DFT results

| Crystal | Space group | Case | Functional | Calculated band gap [eV] | observed |
|---|---|---|---|---|---|
| Cs4RbK3H8 | R-3m | - | HSE06 | 3.4 | - |
| monoclinic RhAuCl4 | C2/c | - | HSE06 | 3.1 | - |
| BaGe4O9 | P321 | +1.6% biaxial strain in the (11-20) plane, other dimensions held | r²SCAN | 3.8 | - |
| In3ScO6 | R-3 | on the lattice of Y3ScO6 | HSE06 | 2.8 | - |
| cubic GdAgCs2Br6 | Fm-3m | - | HSE06 | 4.5 | - |
| AuRhF6 | C2/m | - | r2SCAN+rVV10 | 0.2 | - |
| orthorhombic RhPbCsF6 | Imma | - | HSE06 | 2.9 | - |
| cubic Fe13Ge3 | Pm-3m | ε_[111] = +1.5%, uniaxial | PBEsol | 0.0 | - |
| RbCaSbI6 | P312 | - | SCAN | 2.7 | - |
| monoclinic TaYBa2O6 | C2/m | - | HSE06 | 5.1 | TaYBa2O6 (Fm-3m): band gap 4.6 eV (powder, diffuse reflectance) |
| Pd7GaAs2 | I4/mmm | - | HSE06 | 0.0 | - |
| tetragonal In2Se5 | I4/m | - | PBEsol+D3(BJ) | 1.3 | - |
| orthorhombic C5H3N3 | P2_12_12_1 | - | HSE06 | 4.7 | - |
| rock-salt NbC | Fm-3m | shear strain of +2.25% between the [110] and [001] directions | HISS | 0.0 | unstrained NbC (Fm-3m): band gap 0 eV (a metal, no gap) |
| orthorhombic PtIrRhHf | Pmmm | - | r²SCAN | 0.0 | - |
| LiY2AgTe4 | P2/m | - | HSE06 | 1.2 | - |
| AuIn5Se8 | P-42m | - | HSE06 | 0.9 | - |
| L21 InCu2Gd | - | - | r²SCAN | 0.0 | - |
| orthorhombic SiC | Pnnm | - | GW (G0W0 from r2SCAN) | 3.6 | SiC (6H, P63mc): band gap 3.02 eV (indirect) |
| trigonal ordered InP0.75As0.25 | P3m1 | - | r2SCAN+SOC | 0.7 | - |
| monoclinic PdCaF4 | P2_1/c | - | HSE06 | 3.9 | - |
| tetragonal Co2TaTi (110) | P4/mmm | t_film = 6.0 Å | HSE06 | 0.0 | - |
| tetragonal ordered Ba0.8Sr0.2Br2 | I4/m | - | HSE06 | 5.7 | - |
| MgCdSb4 | C2221 | - | HSE06 | 0.4 | - |